{"formula": "Ba3Ge4O14Sc2", "sg": "C2, #5", "xc": "r²SCAN", "static k value": 12}
{"formula": "orthorhombic HfO3Pb", "sg": "Pbam, #55", "xc": "HSE06", "static k value": 100, "experiment": "static permittivity = 90 (powder)"}
{"formula": "cubic F3Sc", "xc": "PBE+D3", "static k value": 9}
{"formula": "CuS3ScSr", "sg": "Cmcm, #63", "xc": "r²SCAN", "static k value": 18}